DFT results

TlMnSeF₂ (P4/mmm) by DFT-r2SCAN => nearest-neighbour bond length d(Mn–F) 2.05 Å, nearest-neighbour bond length d(Mn–Se) 2.75 Å, nearest-neighbour bond length d(Tl–Se) 2.90 Å
La2YCu3O6 (C2/m), -1.5% biaxial strain in the (001) plane by DFT-PBEsol => strain-induced change in total energy 2.541 meV/atom, average of the two in-plane principal stresses (tension taken as positive) -1.538 GPa
SrCdH₄F₈ (F222) by DFT-PBEsol => mean atomic volume 11.3 Å³/atom
InBN₂ (P4̄m2) by PET-MAD-S 1.6+D3(BJ) (machine-learned potential) => bulk modulus B0 226 GPa
amorphous Sm0.6Lu0.4O1.09N0.27 on 4H-SiC by r2SCAN with hybrid band edges (remark: a learned potential made the glass; this method failed a lab check: barrier for electrons; 4f levels left out) => ΔEc (Sm₀.₆Lu₀.₄O₁.₀₉N₀.₂₇ minus 4H-SiC) -0.177 eV
C12H10N2S2 (P21) by r2SCAN+rVV10 => energy offset between the first and second valence bands 0.08 eV
Ba3HfF10 (Cmcm), at 300 K by DFT-r2SCAN => phonon frequency below which 50% of the heat is carried 48 cm^-1, phonon frequency below which 90% of the heat is carried 345 cm^-1
VSi₂ on a CdS(0001) substrate by DFT-r2SCAN => interfacial energy 1.25 J m-2
CaCuMg₆O₈ (P4/mmm) by r2SCAN+U => real part of the dielectric function at 633 nm 2.9, imaginary part of the dielectric function at 633 nm 0.22
Ni₂B (Pnma) by DFT-r2SCAN => mean atomic volume 8.7 Å³/atom [experiment: Ni2B (I4/mcm): volume 8.82 Å³/atom (diffraction)]
DyAl₃Cl₁₂ (P3₁12), electron self-trapping by r2SCAN+rVV10 => trapping energy E_trap 0.53 eV, trap level below the conduction band edge 1.14 eV, distortion energy E_dist 0.61 eV
Na₂ErYTe₄ (P2/m) by r2SCAN+rVV10 => effective mass of electrons 0.48 m_0
BaCu₃Ga (Imma) by DFT-r2SCAN => CIELAB lightness L* 80, CIELAB a* 0.00, b* (CIELAB color) 4, CIELAB chroma 4
Ti₂MnPt (Fm3̄m) by DFT-r2SCAN => CIELAB lightness L* 78, CIELAB a* -3, b* (CIELAB color) 11, CIELAB chroma 11
Ni(O₂)F (C222₁) by r2SCAN+U => Ni-3d N(EF) per eV per Ni atom 0.043, O-2p N(EF) per eV per O atom 0.20, F-2p N(EF) per eV per F atom 0.011
C₆H₈Al₂O₄ (P1̄), at p = 1.5 GPa by PET-OMat-S+D3(BJ) (machine-learned potential) => mean atomic volume 8.9 Å³/atom